First-principles data

SOGGA11 predicts that Sc2PdZn intermetallic [P4/mmm, no. 123] has a calculated bandgap of 0.00 eV.
revM11 gives Ba3CaO4 [Cmmm] a calculated bandgap of 8.40 eV.
r2SCAN predicts that CuZrF6 (copper zirconium fluoride) [P-1, no. 2] has a calculated bandgap of 1.18 eV.
HSE06 predicts that Cs4KGeAs3 [Pnma, no. 62] has a calculated bandgap of 1.20 eV.
r2SCAN predicts that EuAt2·2H2O [C2/c, no. 15] has a calculated bandgap of 1.05 eV.
PBEsol+DMFT predicts that MnZnF4 (manganese zinc fluoride) [Pnc2, no. 30] (remark: not the ground state) has a calculated bandgap of 5.50 eV.
In the lab, NbI5 (phase not stated) shows a band gap of 1.0 eV. HSE06 gives NbI5 (niobium iodide) [P-1, no. 2] a calculated bandgap of 1.30 eV.
In experiments on WS2 (3R, R3m) at ambient pressure, the optical gap is 2.07 eV. HSE06+D3(BJ) gives 3R-WS2 (pressure: 6 GPa) a calculated bandgap of 1.18 eV.
HSE06 predicts that Ni2CuIn intermetallic [P4/mmm, no. 123] has a calculated bandgap of 0.00 eV.
HSE06+D3 gives AsSeI [P21/c, no. 14] a calculated bandgap of 1.92 eV.
HSE06+D3 predicts that CB4Cl6O [R3m] has a calculated bandgap of 5.41 eV.
Measurements on VMoO5 (P4/n) find a band gap of 1.6 eV (photoacoustic spectroscopy). r²SCAN0 predicts that VMoO5 (vanadium molybdenum oxide) [P4/n, no. 85] has a calculated bandgap of 4.62 eV.
r²SCAN+D3(BJ)-ATM predicts that Na2YCuI5Br [P1, no. 1] has a calculated bandgap of 2.72 eV.
HSE06 gives ZnBeTe2 (zinc beryllium telluride) [R3m, no. 160] a calculated bandgap of 2.59 eV.
DD-RSH-CAM predicts that Mg3Al14O24 (magnesium aluminum oxide) [Cm, no. 8] has a calculated bandgap of 8.58 eV.
r²SCAN+rVV10 gives C6H7ClN4O2 [C2/c, no. 15] a calculated bandgap of 2.23 eV.
HSE06 gives RbGd(SeO4)2 [C2/m, no. 12] a calculated bandgap of 6.09 eV.
r2SCAN predicts that RbLi5H4At2 [C222] has a calculated bandgap of 3.53 eV.
PBE0 gives GdY7Si8O28 [P1, no. 1] a calculated bandgap of 7.80 eV.
HSE06 predicts that NaSbF6 [Fm-3m, no. 225] has a calculated bandgap of 7.71 eV.
HSE06 gives Tl4TiS4 (thallium titanium sulfide) [P-43m, no. 215] a calculated bandgap of 1.97 eV.
HSE06 predicts that AgSr2LaSe4 (silver strontium lanthanum selenide) [P2/m, no. 10] has a calculated bandgap of 1.80 eV.
HSE06 gives GaNbO4 [I-4m2] a calculated bandgap of 3.17 eV.
r²SCAN+rVV10 predicts that Hg(BF4)Cl [C2/m, no. 12] has a calculated bandgap of 2.88 eV.
HSE06 gives W2RuNi intermetallic [Pmm2, no. 25] (+1% [001] uniaxial strain) a calculated bandgap of 0.00 eV.
Experimentally, LaTiO3 (Pnma) has a band gap of 0.2 eV (300 K, optical conductivity). GW (G₀W₀@HSE06) gives orthorhombic LaTiO3 [Pnma, no. 62] a calculated bandgap of 2.10 eV.
HSE06 gives BaPb2BrF5 [P4/nmm, no. 129] a calculated bandgap of 4.33 eV.
LDA gives K2O [P42/mnm] a calculated bandgap of 0.56 eV.
In the lab, GeSe (Pnma) shows a band gap of 1.0 eV (single crystal, optical absorption). HSE06 gives GeSe [R-3m] a calculated bandgap of 0.18 eV.
HSE06 predicts that CaAg2TiF8 [P2/m] has a calculated bandgap of 3.42 eV.
HSE06 gives ZrGeO4 [I41/a] (+1.5% biaxial strain in the (001) plane, other dimensions held) a calculated bandgap of 5.59 eV.
GW (G₀W₀@r²SCAN) gives Ag2MgGeS4 [I-4] a calculated bandgap of 2.64 eV.